Computed values

formula; space group; system; observed; theory; remark; result
LiTlMnBr4; I-4; -; -; r²SCAN+U+rVV10; -; "energy above the convex hull 89 meV/atom; volumetric mass density 4.46 g/cm³; DFT+SOC formation energy -1.207 eV atom⁻¹"
CsCl-type TlCa; No. 221; -; -; r2SCAN; -; "CIE L* 85; a* (CIELAB colour) 5; CIE 1976 b* coordinate 18; CIELAB chroma C* 19"
IrAgBa2S4; No. 38; superlattice with a 2 + 2 repeat; -; TM; -; density of states N(E) averaged over approximately EF ± 0.4 eV 0.439 states/eV per atom
Au5MgSr; No. 119; -; -; PBEsol; -; B0 101 GPa
Zn3Se2S; Cc; -; -; r2SCAN; -; volume 21.6 A^3/atom
Cu2NiLa; No. 160; -; -; r2SCAN; -; "real part of the dielectric function at 633 nm -5.4; ε2 at 633 nm 16"
TiBi2ScO6; R3; -; -; PBEsol; -; "C33 143.8 GPa; C44 62.68 GPa; polycrystalline Poisson's ratio ν (Hill average) 0.352; polycrystalline P-wave velocity 4.797 km/s; shear sound speed (polycrystalline) 2.294 km/s; Debye temperature (elastic) 329.6 K"
Ni8Co2Ge; No. 12; -; -; r2SCAN; -; "EFG Vzz (Co) 1.67 ×10²¹ V/m²; asymmetry parameter η of the Co EFG tensor 0.27; magnitude of e²qQ/h at the Co site 16.9 MHz; maximum cobalt nuclear quadrupole resonance (NQR) frequency 3.60 MHz; EFG Vzz (Ge) -0.75 ×10²¹ V/m²; asymmetry parameter η of the Ge EFG tensor 0.01"
Na2Si2S5; No. 63; -; Na2Si2S5 (orthorhombic): density = 2.09 g/cm³ (experimental density); r2SCAN; -; "energy above the convex hull 0.0 meV/atom; cohesive energy Ec 3.98 eV atom⁻¹; volumetric mass density 2.06 g/cm³"
BiRbCl4; No. 15; -; -; r²SCAN+rVV10; -; "energy above the convex hull 51 meV/atom; cohesive energy Ec 3.03 eV atom⁻¹; volumetric mass density 3.54 g/cm³; DFT+SOC formation energy -1.521 eV atom⁻¹"
NiSe2; No. 166; -; NiSe2 (Pa-3): volume = 17.65 Å³/atom (diffraction); r²SCAN+rVV10; -; volume 20.0 A^3/atom
CoMn; No. 74; -; -; r2SCAN; -; "Mn 3d PDOS at EF (states/eV/Mn atom) 0.31; Co 3d PDOS at EF (states/eV/Co atom) 0.39"
ScAg3As2O8; C2/m; at 2 GPa; -; r2SCAN; -; lowest zone-centre optic mode frequency (negative when imaginary) -32.36 1/cm
ordered Mg0.5Zn1.5Cu; No. 63; -; -; r2SCAN; -; "σ_abs/V for a small spherical nanoparticle in water at λ = 400–700 nm 11 μm²/μm³; σ_abs/V for a small spherical nanoparticle in water at λ = 700–1350 nm 2.3 μm²/μm³"
CaAgNaBr4; No. 74; -; -; r²SCAN+rVV10; -; "EFG Vzz (Na) 0.30 ×10²¹ V/m²; asymmetry parameter η of the Na EFG tensor 0.43; magnitude of e²qQ/h at the Na site 0.750 MHz; maximum sodium nuclear quadrupole resonance (NQR) frequency 0.386 MHz; EFG Vzz (Ag) -3.39 ×10²¹ V/m²; asymmetry parameter η of the Ag EFG tensor 0.56"
amorphous InGaZnO4; -; Y_In defect; -; HSE06; "this method missed its lab check; a learned potential made the glass"; standard deviation of the site distribution of vertical levels for the +1 to 0 transition, referenced to the valence band top 0.38 eV